DFT results

Experiment gives unstrained HfS2 (1T, P-3m1) a highest zone-centre phonon of 337.4 cm⁻¹ (single crystal, 300 K, Raman scattering). CdI2-type hafnium disulfide (+1.5% biaxial strain parallel to (0001)) was studied in rev-vdW-DF2 (remark: without LO-TO splitting), where its highest-frequency Γ mode without LO–TO splitting equals 320 1/cm.
Within PBEsol+U, Ba5Ru2O10 (space group P63/mmc) (remark: has imaginary modes; without LO-TO splitting) is found to have a highest-frequency Γ mode without LO–TO splitting of 728 1/cm.
Experiment gives unstrained ZnO (P63mc) a highest zone-centre phonon of 551.7 cm⁻¹ (single crystal, 10 K, inelastic neutron scattering). zinc oxide (space group P3m1, trigonal) (-1.2% biaxial strain parallel to (0001)) was studied in r2SCAN (remark: without LO-TO splitting), where its highest-frequency Γ mode without LO–TO splitting equals 573 1/cm.
RuNi (space group R-3m, rhombohedral) was studied in HSE06 (remark: without LO-TO splitting), where its highest-frequency Γ mode without LO–TO splitting equals 205 1/cm.
Within HSE06, Pt2AuAg3 (space group P4/mmm, tetragonal) (under an applied pressure of 3 GPa) (remark: without LO-TO splitting) is found to have a highest-frequency Γ mode without LO–TO splitting of 185 1/cm.
Within HSE06, C3Si (space group Pmma, orthorhombic) (remark: without LO-TO splitting) is found to have a highest-frequency Γ mode without LO–TO splitting of 1165 1/cm.
BaLa2(Te3O8)(TeO3)2 (space group C2/c) was studied in r2SCAN (remark: without LO-TO splitting), where its highest-frequency Γ mode without LO–TO splitting equals 810 1/cm.
Within PBEsol, Li10N3Br (space group P-6m2, hexagonal) (+2% biaxial strain parallel to (0001)) (remark: without LO-TO splitting) is found to have a highest-frequency Γ mode without LO–TO splitting of 717 1/cm.
B4PAs2Sb (space group Pmm2, orthorhombic) was studied in GFN1-xTB (tight binding) (remark: without LO-TO splitting), where its highest-frequency Γ mode without LO–TO splitting equals 744 1/cm.
CSi3 (space group P-6m2, hexagonal) (+2.25% biaxial strain parallel to (0001), zero out-of-plane strain) was studied in PET-OMat-S (machine-learned potential) (remark: without LO-TO splitting), where its highest-frequency Γ mode without LO–TO splitting equals 727 1/cm.
yttrium metaborate (space group Ibam, orthorhombic) was studied in r2SCAN (remark: has imaginary modes; without LO-TO splitting), where its highest-frequency Γ mode without LO–TO splitting equals 1419 1/cm.
Within r2SCAN, ScGaAl2N4 (space group P-42m, tetragonal) (+1.5% biaxial strain parallel to (001)) (remark: without LO-TO splitting) is found to have a highest-frequency Γ mode without LO–TO splitting of 709 1/cm.
Within r2SCAN, RbBa2BiO5 (space group Immm) (remark: without LO-TO splitting) is found to have a highest-frequency Γ mode without LO–TO splitting of 553 1/cm.
barium metatantalate (space group P-31m, trigonal) was studied in PBEsol (remark: without LO-TO splitting), where its highest-frequency Γ mode without LO–TO splitting equals 759 1/cm.
ZrPt2Ni (space group P4/mmm) was studied in EAM (force field) (remark: doubtful: it relaxed to a cell whose proportions differ from the given one's by over 8%; without LO-TO splitting), where its highest-frequency Γ mode without LO–TO splitting equals 233 1/cm.
Within HSE06, β-manganese pyrovanadate (space group C2/m, monoclinic) (-1.6% biaxial strain parallel to (001)) (remark: without LO-TO splitting) is found to have a highest-frequency Γ mode without LO–TO splitting of 935 1/cm.